Simulation summary

Cs2Se3(110) (Cmc2_1) with a CaO(100) (Fm-3m) overlayer; r2SCAN+rVV10; ideal work of separation (W_sep) 0.286 J m-2; shortest interfacial contact distance 2.67 Å; interface dipole (ID) -0.104 eV
Ca2LaS3 [Immm]; r²SCAN; bandwidth of hyperbolic dispersion 0.00 eV; average interband dielectric loss factor ε″ over the 800–2500 nm band 1.0
BaMg7O8 [P-6m2]; rigid-ion Morse (force field); largest normal-mode wavenumber at the simulation cell's Brillouin-zone center 783.6 1/cm
MgRh4Sn6 [I-42m]; r²SCAN; shear modulus 56.8 GPa; modulus of elasticity 147 GPa; transverse contraction ratio 0.29; ρ 8.34 g/cm3; incompressibility K 118 GPa; universal elastic anisotropy index 0.21
ZnMnIn4S8 [Cm]; r2SCAN+rVV10; V/N 22.9 Å³ per atom
Ca4AsSbO [I4mm], under biaxial strain of +1.6% in the (100) plane, other dimensions fixed; MACE-MPA-0 (machine-learned potential); lowest optical phonon frequency at Γ (imaginary shown as negative) 75.52 1/cm
Ti2Se [P6_3/mmc], with the lattice vectors of Ti2S; LDA; near-Fermi-level density of states (DOS, window half-width ≈ 0.2 eV) 0.523 states/eV per atom
Pd5Au6Sn [Immm]; r²SCAN; free-carrier plasma energy without interband screening 5.25 eV; smallest principal value of unscreened ħω_p 5.18 eV; localized surface plasmon resonance quality factor −ε1/ε2 at 633 nm 0.59; opaque-surface solar absorptance α_sol 33 %; luminous transmittance T_lum for a 10 nm thin film 30 %; bandwidth of hyperbolic dispersion 0.00 eV
YPdCuZn [R3m]; r²SCAN; magnitude of the Zn quadrupole coupling constant 21.1 MHz; frequency of the uppermost Zn NQR line 6.32 MHz
Na2Ni(SeO4)2 [P-1]; r2SCAN+U; effective density of states in the valence band at 300 K 6.7e+20 per cm³; splitting between the top valence band and the next same-spin band 0.40 eV; splitting between the highest spin-up and highest spin-down valence states 0.26 eV
MgZn3S4 [P3m1]; r²SCAN; V/N 20.3 Å³ per atom
Ti3VC2Sb2 [P3m1]; r²SCAN; CIELAB lightness 76; a* (CIELAB colour) 2; b* (CIELAB color) 12; metric chroma C*ab 13
FeAs2 [Pnnm]; LDA; V/N 14.4 Å³ per atom; vs measured: volume 15.19 Å³/atom (diffraction)
Ti2NbSn (110) surface [Fm-3m]; PBEsol; surface formation energy 1.90 J m-2
C21H15ClO2S [P-1]; r2SCAN+rVV10; hole eff. mass (14° from c) 2.0 m0; hole mass 13° off the bc-plane normal 3.1 m0; effective hole mass at 10 degrees from the direction perpendicular to the a–c plane 10 m0
a-Si0.8Sc0.2O1.9/4H-SiC interface; dielectric-dependent PBE0 (remark: a learned potential made the glass); calculated gate dielectric bandgap 9.05 eV
Ac3ZnFe2O9 [P-3m1]; r2SCAN+U; modulus of the Fe atomic spin moment with SO coupling 3.74 μB; total spin moment M_spin with spin–orbit coupling (SOC) 8.99 μB per formula unit
MgNbOsAl [F-43m]; r²SCAN; distance to the convex hull 6 meV/atom; cohesive energy Ec 5.34 eV per atom; ρ 8.95 g/cm3; formation energy per atom including spin-orbit coupling -0.371 eV per atom
LaS(100) (Fm-3m) with a MoSi2(001) (I4/mmm) overlayer; r2SCAN+rVV10; ideal work of separation (W_sep) 1.74 J m-2; shortest interfacial contact distance 2.89 Å; contact potential difference (CPD) 2.62 eV
Ti4Mo2Al3C3 [C2/c]; r²SCAN; mean Bader atomic volume of titanium 9.8 Å³; mean Bader atomic volume of molybdenum 16.6 Å³; mean Bader atomic volume of aluminum 18.5 Å³; mean Bader atomic volume of carbon 11.2 Å³
NaScSeTe [R3m]; HSE06; calculated energy band gap 1.54 eV
CoInSn [Pnma]; r²SCAN; heat of formation 0.08 eV per atom
Hf2TaZn [P4/mmm]; r²SCAN; EFG tensor eigenvalue Vzz for Hf 3.32 ×10²¹ V/m²; quadrupole asymmetry parameter for hafnium 0.00; magnitude of the Hf quadrupole coupling constant 271 MHz; frequency of the uppermost Hf NQR line 58.0 MHz; EFG tensor eigenvalue Vzz for Ta 19.7 ×10²¹ V/m²; quadrupole asymmetry parameter for tantalum 0.00
Y2Pd2Al [C2/c]; r²SCAN; V/N 20.9 Å³ per atom
Sr2TiSnO6 [I4/m]; r²SCAN; mean clamped-ion dielectric constant 4.534; directionally averaged long-wavelength refractive index 2.129
alpha-ZrSi; r²SCAN; near-Fermi-level density of states (DOS, window half-width ≈ 0.2 eV) 0.241 states/eV per atom
MnGa2TeO8 [Cmmm]; r2SCAN+U and HSE06; static relative permittivity 15.1
La4Ti3O12 (01-12) surface [R-3], terminated by O over Ti, from the bulk band edges; r²SCAN; surface EA 2.85 eV
CaMg5Sb4 [P-3m1]; r²SCAN; ρ 3.94 g/cm3; energy relative to competing phases 12 meV/atom; cohesive energy Ec 2.77 eV per atom
Sc4CTe2S [P2/m]; r²SCAN; free-carrier plasma frequency 2.45 eV; rms Fermi velocity ⟨v_F²⟩^(1/2) 3.39 ×10⁵ m/s; figure of merit ρ0λ 29.4 ×10⁻¹⁶ Ω m²; minimum unscreened plasma frequency 1.45 eV; max. plasma freq. 2.86 eV; ρ × λ (best axis) 22.2 ×10⁻¹⁶ Ω m²
Rb4AsCl [I4_1/amd]; r2SCAN+rVV10; mean Bader atomic volume of rubidium 34.3 Å³; mean Bader atomic volume of arsenic 66.7 Å³; mean Bader atomic volume of chlorine 42.7 Å³
amorphous 38.1Ta2O5·28.4SiO2·11.2Al2O3·22.4TiO2; r2SCAN+rVV10 (remark: a learned potential made the glass; this method failed its lab check; its conductivities tend to be low); Allen-Feldman thermal conductivity at 600 K 0.852 W/(m·K)